Calculations on hcp Tl with DFT (PBEsol) yield a frequency of the lowest Γ-point optical mode (negative values denote imaginary frequencies) of 31.73 cm⁻¹.
Calculations on MoNCl (Pmmn) with r²SCAN+D4 yield a formation energy per atom of -0.76 eV atom⁻¹.
With r²SCAN+rVV10, we obtain for MgZn2P2 (No. 122) a ρ of 3.87 g/cm^3, an E_hull (compound itself excluded from the hull) of 68 meV atom⁻¹ and an E_coh per atom of 2.87 eV atom⁻¹.
With r²SCAN, from the Fermi surface, we obtain for Ti2Pd2In (No. 127) an average plasma frequency of 3.62 eV.
With hybrid DFT (HSE06), we obtain for ordered Mg0.5Hg0.5O (No. 194) a formation energy per atom of -1.52 eV atom⁻¹.
With DFT (r2SCAN), we obtain for Fe4Pt9Au3 (P4/mmm) an average volume per atom of 15.1 A^3/atom.
With DFT (r2SCAN), we obtain for CsIr2In6Ga3 (No. 191) a net magnetic moment μ of 0.00 μ_B/atom.
Calculations on BaNi(O2)2 (No. 71) with r²SCAN+U+rVV10 yield a formation energy per atom of -1.14 eV atom⁻¹.
Calculations on Na-doped Cu2O (10^20.5 cm⁻³) grown at 1100 °C with an anion share of 0.55 with r²SCAN yield a log₁₀(compensating charge density/cm⁻³) of 17.31.
With DFT (PBEsol), we obtain for AlBN2 (P3m1) (-0.75% uniaxial strain along [1-100]) a reciprocal of the direction-averaged inverse hole effective mass of 0.840 m_e, an isotropic shear modulus μ (Hill approximation) of 145.3 GPa, an isotropic Young's modulus in the Voigt–Reuss–Hill (VRH) scheme of 366.5 GPa, an E_strain of 0.550 meV atom⁻¹ and a uniaxial normal stress (compression negative) of -2.819 GPa.
With DFT (PBEsol), we obtain for ordered In0.75Sc0.25N (No. 160) an average volume per atom of 15.1 A^3/atom.
Calculations on cubic LuH2 with PET-OMAD-S (machine-learned potential) (remark: without LO-TO splitting) yield an ω_max(Γ) of 1192 cm⁻¹. Experiment gives it a highest zone-centre phonon of 1200 cm⁻¹ (powder, Raman spectroscopy).
With DFT (r2SCAN), we obtain for ZrTi2O3 (No. 189) a formation energy per atom of -2.79 eV atom⁻¹.
Calculations on scheelite-type ScVO4 with DFT (r2SCAN) yield a net magnetic moment μ of 0.00 μ_B/atom.
Calculations on Co3Fe2O5(OH)5 (No. 1) with r²SCAN+rVV10 yield a ρ of 4.61 g/cm^3, an E_hull (compound itself excluded from the hull) of 51 meV atom⁻¹ and an E_coh per atom of 4.56 eV atom⁻¹.
With PBE+D3(BJ), we obtain for a 2D sheet of TiSnSe4 (No. 10) (1 ML) a cleavage energy of 0.42 J/m2.
Calculations on LiBiO3 (No. 148) with DFT (r2SCAN) (remark: without LO-TO splitting) yield an ω_max(Γ) of 563 cm⁻¹.
Calculations on AgBrF4 (No. 12) with r²SCAN+rVV10 yield a pressure coefficient of the mean refractive index of 38.36 10⁻³ per GPa, a maximum acousto-optic figure of merit M2 for longitudinal waves of 93.3 10⁻¹⁵ s³/kg and a maximum Brillouin figure of merit n⁷p²/(ρv) of 1462.7 10⁻⁹ m² s/kg.
Calculations on Dy2NiAs2 (No. 166) with PET-OMat yield an isochore slope dP/dT at 300 K computed with a machine-learned force field of 2.87 MPa/K.
With r²SCAN+rVV10, we obtain for RbBi2IF6 (No. 164) a net magnetic moment μ of 0.00 μ_B/atom.
With DFT (r2SCAN), we obtain for LuPdGe (P-62m) an average volume per atom of 18.5 A^3/atom.
With PET-MAD-S 1.6+D3(BJ) (machine-learned potential), we obtain for MgZnSe2 (P3m1) an isotropic shear modulus μ (Hill approximation) of 21.31 GPa, an isotropic Young's modulus in the Voigt–Reuss–Hill (VRH) scheme of 56.58 GPa, an elastic tensor component C11 of 84.72 GPa, an elastic tensor component C12 of 41.09 GPa, an elastic tensor component C13 of 35.27 GPa and an elastic tensor component C33 of 99.85 GPa.
With DFT (PBE), we obtain for YIrGa2 (Cmcm) a ρ of 9.38 g/cm^3, an E_hull (compound itself excluded from the hull) of 5 meV atom⁻¹, an E_coh per atom of 4.95 eV atom⁻¹ and a density of states at the Fermi level of 0.67 per eV per atom.
Calculations on ScMoO4(IO3) (No. 2) with r²SCAN+D4 yield a ρ of 4.20 g/cm^3 and an E_hull (compound itself excluded from the hull) of 32 meV atom⁻¹.
With DFT (PBE), we obtain for rock-salt NaF (No. 225) (under uniaxial strain of +2% in the [111] direction) an E_strain of 1.105 meV atom⁻¹ and a uniaxial normal stress (compression negative) of 1.379 GPa.
With DFT (r2SCAN), we obtain for TiZr2NbN4 (No. 187) a frequency of the lowest Γ-point optical mode (negative values denote imaginary frequencies) of 111.1 cm⁻¹.
Calculations on BaSrTi2N4 (No. 99) with DFT (r2SCAN) yield a net magnetic moment μ of 0.00 μ_B/atom.
Calculations on Nb2Be3Al (No. 166) with DFT (r2SCAN) yield a net magnetic moment μ of 0.00 μ_B/atom.
Calculations on Tl4SiS4 (No. 9) with hybrid DFT (HSE06) yield a computed smallest direct gap of 2.68 eV.
Calculations on CuAl4Sb3Te2 (No. 119) (temperature: 300) with Boltzmann equation in PET-MAD (on a structure that the potential relaxed and DFT didn't) yield a phonon mean free path at 50% cumulative lattice thermal conductivity at 300 K (BTE, machine-learning potential) of 141.9 nm.
Calculations on the beta-MoB (111) surface with r²SCAN+rVV10 yield a surface energy γ of 2.98 J/m2.
Calculations on BaNbO2N (Pmc21) with r²SCAN+rVV10 yield a ρ of 6.46 g/cm^3, an E_hull (compound itself excluded from the hull) of -51 meV atom⁻¹ and an E_coh per atom of 6.51 eV atom⁻¹.